DFT (r2SCAN) gives Zn4Si [Im-3m] a near-Fermi-level density of states (DOS, window half-width ≈ 0.2 eV) of 0.292 states/eV per atom.

DFT (r2SCAN) gives La2AuS4 [P2_1/c] a hull distance of 40 meV/atom, a cohesive energy per atom of 5.10 eV/atom, a crystallographic density Dx of 6.16 g/cc and a DFT+SOC formation energy of -1.802 eV/atom.

r2SCAN+rVV10 gives Mg2MnTe3 [Cc] a shear modulus μ of 12.6 GPa, an elastic modulus (E) of 34.3 GPa, a lateral contraction ratio ν of 0.36, a crystallographic density Dx of 4.13 g/cc, a B of 40.0 GPa and an elastic anisotropy index Aᵁ of 0.92.

r2SCAN with HSE06 band edges gives Ba incorporated on the K sublattice in palmierite (lead potassium sulfate) (remark: further charges may be stable) a PL band width W(300 K) for hole capture by the 0 state of 0.73 eV.

hybrid DFT (HSE06) gives the (010) surface of orthorhombic CsCaI3 [Pnma] (ending in CsI over I, from the bulk band edges) a surface ionization energy of 5.93 eV.

DFT (r2SCAN) predicts that Sr2LuPO6 [Fm-3m] has a softest optical mode frequency at q = 0 (negative if unstable) of 80.19 cm^-1, a mean clamped-ion dielectric constant of 3.817, a n∞ (orientational average) of 1.954 and a refractive index difference ne − no of 0.000.

DFT (r2SCAN) predicts that ScTiIr [P-62m] has a near-Fermi-level density of states (DOS, window half-width ≈ 0.2 eV) of 1.124 states/eV per atom.

r2SCAN+rVV10 gives amorphous La40Hf33Al27 oxide (remark: a learned potential made the glass) a harmonic lattice specific heat CV at 100 K of 0.150 J/(g K), a harmonic lattice specific heat CV at 150 K of 0.220 J/(g K), a harmonic lattice specific heat CV at 200 K of 0.274 J/(g K), a harmonic lattice specific heat CV at 250 K of 0.313 J/(g K), a harmonic lattice specific heat CV at 300 K of 0.343 J/(g K) and a harmonic lattice specific heat CV at 400 K of 0.380 J/(g K).

DFT (r2SCAN) predicts that UIr2 [Fd-3m] has a principal component of the electric field gradient at the uranium site of 0.00 ×10²¹ V/m².

DFT (r2SCAN) gives LaNi4Ga8 [I4/mmm] a 5d-projected electron count per La site in the occupied bands of 2.6, a DOS-weighted average of E − EF over occupied La 5d states of -3.13 eV, a 4f-projected electron count per La site in the occupied bands of 0.2, a DOS-weighted average of E − EF over occupied La 4f states of -2.16 eV, a 3d-projected electron count per Ni site in the occupied bands of 8.9 and a DOS-weighted average of E − EF over occupied Ni 3d states of -2.10 eV.

PBE+D3 predicts that willemite (zinc orthosilicate) has an average volume per atom of 12.7 Å³ per atom. In the lab, it shows a volume of 12.42 Å³/atom (diffraction).

OFR2 predicts that Ta4Mo3Ir [Pmmm] ((001) plane strained biaxially by +2.4%) has an average volume per atom of 16.7 Å³ per atom.